Simulation summary

CoCuBC [Amm2]; PET-OMat-S (machine-learned potential); lowest zone-centre optic mode frequency (negative when imaginary) 164.3 1/cm
SnVSe4 [P2/m], sheet, 1 ML; PBE+D3(BJ); cleavage energy 0.48 J m-2
BiAu2Ba2Sb [P-6m2]; r²SCAN; mean atomic volume 32.2 Å³ per atom
LaPd2Ge2 [I4/mmm]; SCAN; mean atomic volume 19.2 Å³ per atom
MoNCl3 [P-1]; r2SCAN+rVV10; D_calc 2.93 g/cm³; formation energy with respect to competing phases 123 meV atom⁻¹; cohesive energy of the solid 3.84 eV/atom [experimental value: density = 2.93 g/cm³ (X-ray density)]
niggliite (SnPt); GGA-PBEsol; lattice constant a 4.125 Å; unit-cell edge length c 5.441 Å; D_calc 13.00 g/cm³; average nearest-neighbor distance 2.731 Å; shortest center-to-vertex distance in the Pt coordination polyhedron 2.720 Å; d_max from Pt to its first coordination shell 2.743 Å [experimental value: a = 4.111, c = 5.446 Å (niggliite), density = 13.18 g/cm³ (niggliite, nickeline group)]
Al2ScN3 [I-4m2]; r²SCAN; Hill-averaged shear modulus G_H 76.97 GPa; Young's modulus (Voigt–Reuss–Hill average) 203.0 GPa; stiffness matrix element C11 350.6 GPa; stiffness matrix element C12 54.36 GPa; stiffness matrix element C13 152.4 GPa
Ge2SiC [P-4m2], -2% uniaxial strain along [001]; PBE+D3; D(E) averaged from about 0.2 eV below to about 0.2 eV above E_F 0.042 states/eV per atom; energy relative to the unstrained structure 3.443 meV atom⁻¹; uniaxial stress σ (positive in tension) -3.284 GPa
CrP3 [Pnma], treated as non-magnetic; r²SCAN; D_calc 4.16 g/cm³; cohesive energy of the solid 3.66 eV/atom; total density of states (TDOS) at E_F 0.608 per eV per atom
LiB3F10 [P1]; r²SCAN; D_calc 2.27 g/cm³; cohesive energy of the solid 5.14 eV/atom
Be5Li2H12 [C2]; GGA-PBE; net magnetic moment μ 0.00 μ_B/atom
barium magnesium tetrafluoride [Cmc2_1]; r2SCAN, at 0 K, by one route; P_s 8.2 μC/cm2 [experimental value: spontaneous polarisation = 7.7 μC/cm²]
TlC8F [P3], no spin; r2SCAN+rVV10; formation energy -0.35 eV/atom
BiAgAsCl [R3m], sheet, 2L; PET-MAD-S 1.6+D3(BJ) (machine-learned potential); cleavage energy 0.78 J m-2
SnLaK [Pnma]; r²SCAN; mean atomic volume 39.2 Å³ per atom
KTaS3 [Pna21]; r2SCAN+rVV10; mean atomic volume 24.9 Å³ per atom
NaSbS2 [Pc]; a calculation of effective masses (r2SCAN on HSE06's structure, without spin-orbit coupling); lowest hole effective mass in any crystal direction 0.55 m_e; highest hole effective mass in any crystal direction 2.20 m_e; energy separation between the highest and second-highest valence bands at the VBM k-point 0.26 eV; closest approach in energy of the next band to the lowest conduction band in the vicinity of the CBM 0.07 eV; minimum splitting between the top two valence bands near the VBM 0.17 eV; average effective mass of the heavier carrier (r2SCAN) 0.86 m_e
strontium disilicide [R-3m]; r²SCAN; D_calc 3.19 g/cm³; formation energy with respect to competing phases 54 meV atom⁻¹; cohesive energy of the solid 4.08 eV/atom; total density of states (TDOS) at E_F 0.20 per eV per atom [experimental value: SrSi2 (cubic, P4332): density = 3.35 g/cm³]
RaThN2 [P63/mmc]; r²SCAN; D_calc 9.86 g/cm³; formation energy with respect to competing phases -42 meV atom⁻¹; cohesive energy of the solid 5.53 eV/atom
MgAgAs-type PdErSb; GGA-PBE; D_calc 9.29 g/cm³; formation energy with respect to competing phases -161 meV atom⁻¹
rutile titanium(IV) oxide [P4_2/mnm]; DD-r2SCANH; bandgap difference (lowest direct − fundamental, DD-r2SCANH) 0.00 eV
monoclinic strontium cobalt tungstate; r2SCAN+U; D_calc 6.83 g/cm³; formation energy with respect to competing phases -38 meV atom⁻¹
Bi5As3Te3 [R3m]; r2SCAN+rVV10; net magnetic moment μ 0.00 μ_B/atom
Rb2Li12S7 [P-6]; r2SCAN+rVV10; net magnetic moment μ 0.00 μ_B/atom
CrAuTeSe [R3m]; r2SCAN+rVV10; formation energy -0.36 eV/atom
zinc-blende boron nitride; GW (G0W0@PBEsol); calculated minimum direct band gap 11.07 eV [experimental value: BN (hexagonal (h-BN), P63/mmc): smallest direct gap = 6.45 eV (film, doped, 300 K, photocurrent excitation spectroscopy)]
CrKGeTe3 [P-31m]; GGA-PBE; net magnetic moment μ 0.50 μ_B/atom
Sc3Mg5Cu5Sn8 [R3m]; r2SCAN, for the best-conducting or the mean polarisation (remark: above a zero of ε1 at 1.61 eV that is too damped to count); lowest plasmon resonance energy (max-conductivity or avg. polarization) 13.59 eV
Bi3TeSe2 [P-3m1]; GFN1-xTB (tight binding); lowest zone-centre optic mode frequency (negative when imaginary) 12.84 1/cm
Al2ZnIrRh2 [Amm2]; r²SCAN; net magnetic moment μ 0.00 μ_B/atom
calcium silicofluoride [Fm-3m]; GGA-PBEsol; electron band mass 0.62 m_e
zinc-doped GaSb with a dopant concentration of 10^20.28 cm⁻³, annealed at 550 °C after growth at 700 °C, an anion share of 0.85 and a hydrogen partial pressure of 10^−0.5 bar; HSE (33% exact exchange) defect energies in mass action; common logarithm of the number of holes per cubic centimeter 20.27; log10 of the compensating charge concentration in cm⁻³ 18.54; log₁₀ of the solubility C_sol in cm⁻³ 20.60; chemical potential excess over saturation -0.189 eV